DFT results

tetragonal LiLaCl<sub>4</sub> (space group I4<sub>1</sub>/a) was studied in r2SCAN+rVV10, where its average volume per atom equals 24.4 Å³/atom.
Cs2BeSiTe4 (space group C2) was studied in r2SCAN, where its E<sub>f</sub> equals -0.76 eV atom⁻¹.
Within r2SCAN, monoclinic SrMg<sub>3</sub>(P<sub>2</sub>O<sub>7</sub>)<sub>2</sub> (space group P2<sub>1</sub>/c) (temperature: 600 K) is found to have a median free path of the heat carriers of 15 nm, a median v<sub>g</sub> of heat-carrying phonons of 3.5 km s⁻¹ and a median phonon lifetime (heat-carrying modes) of 3.2 ps.
Pb2Br3F (space group C2/m) was studied in r2SCAN+rVV10 shifted to the HSE06 gap, where its n (E ∥ b, λ = 589 nm) equals 2.23, its index of refraction at 589 nm for light polarized 13° from the c-axis equals 2.24 and its refractive index for 589 nm light polarised at an angle of 39° to the a-axis equals 2.25.
rock salt LuBi (space group Fm-3m) was studied in r2SCAN with spin–orbit coupling (remark: The undoped crystal's own electrons and holes change the coefficient by 10 μV/K or more up to 10²¹ per cm³ at 300 K, up to 10²¹ at 600 K and up to 10²¹ at 900 K, and the second set's often at heavier doping and lower temperature too. Those values, of which some even have their sign reversed, hang on the overlap, and on giving electrons and holes the same relaxation time. r2SCAN can close a real gap. HSE06 gives these bands no gap), where its intrinsic conductivity normalised by the relaxation time τ at 300 K equals 140 ×10¹⁸ per Ω m s, its intrinsic conductivity normalised by the relaxation time τ at 600 K equals 140 ×10¹⁸ per Ω m s and its intrinsic conductivity normalised by the relaxation time τ at 900 K equals 140 ×10¹⁸ per Ω m s.
A (1 0 0) slab of cubic Ag<sub>4</sub>(SO<sub>4</sub>)Te (space group P2<sub>1</sub>3) (terminated by 2 O over Ag) was studied in r2SCAN, where its E<sub>surf</sub> equals 0.33 J/m^2.
Within r2SCAN, orthorhombic RbCuZrTeSe<sub>2</sub> (space group Cmcm) is found to have a r²SCAN energy gap without spin-orbit interaction of 0.07 eV.
triclinic Y(HSO<sub>4</sub>)<sub>3</sub>·H<sub>2</sub>O (space group P-1) was studied in r2SCAN, where its K/μ equals 1.30, its longitudinal wave speed c<sub>L</sub> equals 4.43 km s⁻¹, its sound velocity v<sub>T</sub> (shear mode) equals 2.73 km s⁻¹, its v<sub>m</sub> equals 3.01 km s⁻¹, its Debye temperature θ<sub>D</sub> equals 400 K and its minimum lattice thermal conductivity equals 1.1 W/(m K).
Within r2SCAN+rVV10, monoclinic Sr<sub>2</sub>RhAs (space group P2<sub>1</sub>/m) is found to have a CIE 1976 lightness of 72, a colour parameter a* of -3, a colour coordinate b* of 6 and a C* value in CIELAB color space of 7.
Within r2SCAN, rhombohedral NiPt<sub>2</sub>Ag (space group R3m) is found to have a main component V<sub>zz</sub> of the EFG tensor at Ni of -1.96 ×10²¹ V/m², a quadrupole asymmetry parameter for nickel of 0.00, a Ni NQCC (absolute value) of 7.67 MHz, a Ni NQR frequency ν<sub>NQR</sub> (highest line) of 3.84 MHz, a main component V<sub>zz</sub> of the EFG tensor at Ag of -2.71 ×10²¹ V/m² and a quadrupole asymmetry parameter for silver of 0.00.
Within r2SCAN, monoclinic SrCaAl<sub>2</sub>Si<sub>2</sub>O<sub>8</sub>F<sub>2</sub> (space group C2) (-0.75% isotropic strain within the (010) plane) is found to have a minimum optical phonon frequency ω<sub>min</sub> at the Γ point (imaginary modes negative) of 72.23 cm⁻¹, a mean high-frequency relative permittivity of 2.796 and a static refractive index n(0) averaged over directions of 1.672.
Y2Pt3CuGe4 (space group P-4m2) was studied in r2SCAN, where its B<sub>0</sub> equals 137 GPa.
tetragonal Sc<sub>2</sub>CrZnC (space group P4/mmm) was studied in r2SCAN, where its Cr–C nearest-neighbor distance equals 1.94 Å, its Sc–C nearest-neighbor distance equals 2.28 Å and its Sc–Zn nearest-neighbor distance equals 2.99 Å.
MnN4H8Cl2 (space group C2/m) was studied in PBEsol+DMFT, where its largest screened d-shell local moment in the paramagnetic phase equals 4.858 Bohr magnetons and its max. instantaneous d moment equals 4.872 Bohr magnetons.
Within revPBE+D3, monoclinic Pb<sub>5</sub>S<sub>2</sub>I<sub>6</sub> (space group C2/m) is found to have an average volume per atom of 34.8 Å³/atom. When it is measured, the volume is 35.26 Å³/atom (diffraction).
Within r2SCAN+rVV10, C3H9BF3P (space group P21/m) is found to have an average volume per atom of 8.9 Å³/atom. Experimentally, it has a volume of 9.65 Å³/atom (100 K, diffraction).